Calculations on B3 OZn with r2SCAN meta-GGA yield a volume of 11.9 Å³ per atom. Experimentally, OZn (P63mc) has a volume of 11.80 Å³/atom (diffraction).
Calculations on BaLaAgCl6 (P-6) with DFT (PBEsol) yield a volume of 25.0 Å³ per atom.
With DFT (PBEsol), we obtain for cubic Ag₃Au (Fm-3m, #225) a volume of 16.8 Å³ per atom.
Calculations on cubic F₆InNaRb₂ (Fm-3m, #225) with PET-OMAD-S (machine-learned potential) yield a volume of 16.5 Å³ per atom.
Calculations on AuCu3-type MgPd₃ with DFT (PBE) yield a volume of 15.9 Å³ per atom.
Calculations on rhombohedral B₂C₂Li₃Rh (R-3m, #166) with r2SCAN meta-GGA yield a volume of 9.0 Å³ per atom.
With r2SCAN meta-GGA, we obtain for rhombohedral LiO₆ScTi₂ (R3, #146) a volume of 10.5 Å³ per atom.
With HSE06 hybrid DFT, we obtain for orthorhombic CdF₆Pb₂ (Immm, #71) a volume of 16.1 Å³ per atom.
With DFT (PBEsol), we obtain for strontiofluorite (F₂Sr) a volume of 16.0 Å³ per atom. As measured, it has a volume of 15.54 Å³/atom (diffraction).
Calculations on tetragonal O₄TiZr (I4₁/a, #88) with DFT-LDA yield a volume of 10.3 Å³ per atom.
Calculations on Li4WO5 (P-1) with r2SCAN+U yield a volume of 8.9 Å³ per atom.
With r2SCAN meta-GGA, we obtain for cubic GaN a volume of 11.7 Å³ per atom. Measurements on GaN (P63mc) find a volume of 11.52 Å³/atom (diffraction).
With r2SCAN+rVV10, we obtain for monoclinic NaTaTe₂ (P2₁/m, #11) a volume of 24.9 Å³ per atom.
Calculations on tetragonal Al₅CrLiMo (P4/mmm, #123) (no spin) with r2SCAN meta-GGA yield a volume of 14.1 Å³ per atom.
Calculations on rhombohedral GaInN₂ (R-3m, #166) with PET-MAD-S 1.6 (machine-learned potential) yield a volume of 11.0 Å³ per atom.
Calculations on monoclinic AgCrF₆Li (C2, #5) with r2SCAN+U yield a volume of 11.9 Å³ per atom.